At the r²SCAN+rVV10 level, KGaSb4 [Pnma] shows a B0 of 26 GPa.

At the HSE06 level, a random alloy of GdAl0.75Sc0.25O3 [Pnma] shows a theoretical Eg of 6.6 eV.

At the HSE06+D3(BJ) level, a two-dimensional crystal of RhTeCl [No. 12] (thickness of 2 layers) shows a theoretical Eg of 1.9 eV. In experiments on bulk RhTeCl (C2/m), the band gap is 0.7 eV (295 K, transmission EELS excitation onset).

At the HSE06 with r²SCAN's spin-orbit shift level, the AlOCl/HfSSe vdW heterojunction shows a theoretical bandgap of HfSSe of 1.41 eV and a theoretical bandgap of AlOCl of 7.51 eV.

According to r²SCAN+U and HSE06, magnesium cobalt fluoride (MgCoF5) [No. 15] has a position of the strongest infrared absorption band of 591 1/cm, an intensity of the strongest infrared line of 617 km/mol, a sum of IR intensities of 2399 km/mol and an ωLO,max of 736 1/cm.

According to r2SCAN, Sr2Ni2Ge [C2/c] has a colour parameter L* of 77, a color coordinate a* of 2, a yellowness (b*) of 7 and a C*ab of 7.

At the r2SCAN level, Sr3LaNi4H12 [Im-3m] shows a B0 of 93 GPa.

At the r2SCAN level, BaLaPd4Sn2 [P-6m2] shows a Vzz(Ba) of -13.1 ×10²¹ V/m², a quadrupole asymmetry parameter for barium of 0.00, a magnitude of CQ(Ba) of 75.0 MHz, a highest NQR transition frequency for Ba of 37.5 MHz, a Vzz(La) of -9.56 ×10²¹ V/m² and a quadrupole asymmetry parameter for lanthanum of 0.00.

At the r²SCAN+rVV10 shifted to the HSE06 gap level, UTeI [Pmmn] shows a theoretical onset energy in excess of the band gap Eg of 0.02 eV, an E_onset (direct absorption, α = 10/μm) of 1.69 eV, an α_dir(589 nm) of 19 per μm and a photovoltaic efficiency limit of a 0.5 μm film from direct optical transitions of 31.5 %.

According to r²SCAN+rVV10, NbPo2 [P63/mmc] has a B0 of 32 GPa.

According to r2SCAN, barium magnesium platinum antimonide (Ba2MgPt4Sb3) [No. 115] has a Re εr at 633 nm wavelength of 0.65 and an imaginary dielectric function ε2(633 nm) of 14.

According to r2SCAN, strontium calcium nickel silicide (Sr5CaNi3Si9) [No. 38] has a ΔEf of -0.5 eV/atom.

According to r2SCAN, intermetallic Pd8In2Sn [No. 71] has a Pd 4d orbital occupancy per atom of 9.4, a mean energy of the filled palladium 4d states measured from the Fermi level of -2.66 eV, an In 5s orbital occupancy per atom of 1.2, a mean energy of the filled indium 5s states measured from the Fermi level of -5.94 eV, an In 5p orbital occupancy per atom of 1.9 and a mean energy of the filled indium 5p states measured from the Fermi level of -3.22 eV.

According to r²SCAN+U, CsCr(SO4)2 [No. 147] has an average volume per atom of 15 Å³ per atom.

At the r²SCAN+rVV10 with HSE06 band edges level, the Li_Sr defect in strontium aluminum antimonide (Sr3AlSb3) [No. 64] (8f position, fractional coordinates 0, 0.19, 0.15, synthesis conditions most favouring the defect) shows an E_form (EF at midgap) of 0.80 eV.

At the r2SCAN level, YMnC2 [Amm2] shows a hyperbolic spectral bandwidth Δ(ħω) of 0.06 eV and a mean imaginary part of the interband dielectric function from 800 to 2500 nm of 6.6.

At the HSE06 level, CsErGeSe3 [No. 11] (remark: 4f levels left out) shows a theoretical smallest valence-to-conduction band separation at the same k-point of 1.61 eV.

According to r²SCAN + spin-orbit coupling, conduction-band electrons in silver niobium oxide (AgNb3O8) [No. 72] has a Seebeck coefficient α for a doping density of 1e+18/cm³ at 300 K of -615 μV K⁻¹, a Seebeck coefficient α for a doping density of 1e+19/cm³ at 300 K of -417 μV K⁻¹, a Seebeck coefficient α for a doping density of 1e+20/cm³ at 300 K of -221 μV K⁻¹ and a Seebeck coefficient α for a doping density of 1e+21/cm³ at 300 K of -62 μV K⁻¹.

According to r2SCAN, the 189Os Mössbauer resonance in sodium osmium fluoride (NaOs2F11) [No. 140] has a δ(Os) relative to the ¹⁸⁹Ir source of 0.31 mm/s.

According to r2SCAN, Zr2Rh3Si [R-3m] has an average net Bader charge per Zr atom of 1.57 e, an average net Bader charge per Rh atom of -1.12 e and an average net Bader charge per Si atom of 0.21 e.

According to r2SCAN, CaGeS2 [No. 26] has a dimensionless Fröhlich coupling strength for electrons of 0.850, a polaronic binding energy of a conduction electron of 26 meV, a polaron mass for electrons of 0.35 m₀, a hole Fröhlich coupling constant of 1.30, a polaron binding energy Ep (holes) of 40 meV and a m_pol (holes) of 0.85 m₀.

At the r2SCAN level, a (201)-oriented BiMnS2Cl surface [No. 62] (remark: perhaps lowered by a distortion) shows a γ_surf of 0.3 J m-2.

According to r2SCAN, SrCu3Ga2 [P6/mmm] has an ε″ (interband, 0.5 eV) of 122, an ε″ (interband, 0.75 eV) of 39, an ε″ (interband, 1 eV) of 16, an ε″ (interband, 1.25 eV) of 14, an ε″ (interband, 1.5 eV) of 12 and an ε″ (interband, 2 eV) of 14.

At the r2SCAN level, Ba2B2O5 [No. 14] shows an electron effective mass m* of 0.59 m₀.

At the r2SCAN level, intermetallic TmPdSn [No. 189] shows a σ_abs/V for a small spherical nanoparticle in water at λ = 400–700 nm of 15 μm²/μm³ and a σ_abs/V for a small spherical nanoparticle in water at λ = 700–1350 nm of 3.0 μm²/μm³.

According to r²SCAN+rVV10, a randomly mixed alloy of (BixEu1−x)2Te3 (x = 0.9585) [No. 166] has a mean magnitude of ms(Eu) inside atomic spheres of 6.64 μ_B.

At the r²SCAN+U level, KTi4Cl11 [P1] shows an average net Bader charge per K atom of 0.92 e, an average net Bader charge per Ti atom of 1.74 e and an average net Bader charge per Cl atom of -0.72 e.

At the r²SCAN+rVV10 level, lithium tantalum molybdenum nitride (LiTa8Mo4N16) [No. 123] shows a mass density of 11.22 g/cm³, an energy above the convex hull of competing phases of 97 meV atom⁻¹, an E_coh of 6.90 eV/atom and a Fermi-level density of states of 0.27 per eV per atom.

According to HSE06+D3, ScBr2Cl [No. 12] has an average volume per atom of 28 Å³ per atom.

At the HSE06 level, scheelite LiLuF4 shows a theoretical Eg of 10.1 eV. As measured, it has a band gap of 10.4 eV (scheelite, single crystal).

At the r²SCAN+rVV10 level, La2SeS2 [No. 36] shows a Vzz(Se) of -6.04 ×10²¹ V/m² and a quadrupole asymmetry parameter for selenium of 0.89.

According to r2SCAN, intermetallic SrZn3Al4 [No. 123] has a strontium 4d density of states at the Fermi energy per eV per strontium atom of 0.35, a zinc 3d density of states at the Fermi energy per eV per zinc atom of 0.010 and an aluminum 3p density of states at the Fermi energy per eV per aluminum atom of 0.27.